Calculated properties

r²SCAN run on orthorhombic LaOS in Cmce, at T = 300 K finished: phonon thermal conductivity = 5.9 W/m·K, lattice thermal conductivity without isotope scattering = 6.0 W/m·K, lattice thermal conductivity at a crystallite size of 100 nm = 4.0 W/m·K, thermal diffusivity of the lattice = 3.2 mm²/s, CV/V = 1.86 MJ/(m³ K), heat-capacity-weighted anharmonic linewidth-to-frequency ratio in percent = 2.0
r2SCAN+rVV10 run on tetragonal RbSn2Br5 in I4/mcm finished: ab-plane effective electron mass = 0.29 m0
r2SCAN with HSE06 band edges run on HP2-SiS2, Mn dopant on a Si site (Mn_Si), Wyckoff 4e, x = 0.2, y = 0.13, z = 0.66 (remark: further charges may be stable) finished: luminescence band width at 300 K for capture of an electron by the defect with charge 0 = 0.43 eV
HSE06 run on C40 CrSi2 in P6_222, -0.5% (0001) biaxial strain finished: theoretical VBM–CBM gap = 1.41 eV; vs experiment: unstrained CrSi2 (P6222): band gap 0.3 eV (300 K)
r²SCAN run on hexagonal HfZr2B6 in P6/mmm finished: average Bader volume per Hf atom = 11.8 Å³, average Bader volume per Zr atom = 11.7 Å³, average Bader volume per B atom = 9.4 Å³
r²SCAN run on orthorhombic CaEu4F10 in Immm finished: average Bader volume per Ca atom = 11.8 Å³, average Bader volume per Eu atom = 18.2 Å³, average Bader volume per F atom = 15.1 Å³
r²SCAN run on orthorhombic Mg3Rh2Si3 in Pnma finished: DOS(EF) = 0.39 per eV per atom
HSE06 run on rhombohedral RbLi6TaO6 in R-3m finished: theoretical minimum vertical gap between the valence and conduction bands = 6.39 eV
r2SCAN+rVV10 with HSE06 band edges run on orthorhombic AlInN2(110) [wurtzite (10-10)] on top of rhombohedral Ba2NF(01-12) finished: VBO (film − the substrate) = -1.64 eV, CBO (film − the substrate) = -0.965 eV
r2SCAN+rVV10 run on tetragonal MgZnTe2(100) in I-42d finished: surface energy per unit area = 0.55 J/m2
r²SCAN run on tetragonal NbVF6 in I4/mmm finished: average volume per atom = 16.2 Å3/atom
r2SCAN+rVV10 run on hexagonal silicon nitride (0001)/monolayer gallium selenide interface (remark: this method missed its lab check) finished: bulk static dielectric constant of the film material along the film normal = 7.77, bulk high-frequency dielectric constant of the film material along the film normal = 4.09
HSE06 with spin–orbit coupling run on orthorhombic Ca2Al2O5 in Ima2, free carriers (electrons) finished: S (300 K, doping 1e+18 cm⁻³) = -396 uV/K, S (300 K, doping 1e+19 cm⁻³) = -206 uV/K, S (300 K, doping 1e+20 cm⁻³) = -65 uV/K
r2SCAN with spin–orbit coupling run on LaCoPO in P4/nmm finished: spin magnetization = 0.11 T; vs experiment: saturation moment per atom 0.075 μB (1111-type tetragonal, powder, 5 K, SQUID dc magnetization)
r2SCAN+rVV10 run on Si:H glass (7 at.% H, 2.188 g/cm3) (remark: a learned potential made the glass) finished: tensile modulus = 103.674 GPa, bond length (mean) = 2.365 Å, formation energy per atom = 0.260 eV atom⁻¹, hydrostatic stress (compression positive) = -1.079 GPa
HSE06 with spin–orbit coupling run on 2H-WTe2 in P6_3/mmc, p-type carriers finished: peak τ-scaled power factor σS²/τ at 300 K = 6.7 ×10¹⁰ W/(m K² s), peak τ-scaled power factor σS²/τ at 600 K = 15 ×10¹⁰ W/(m K² s), peak τ-scaled power factor σS²/τ at 900 K = 24 ×10¹⁰ W/(m K² s)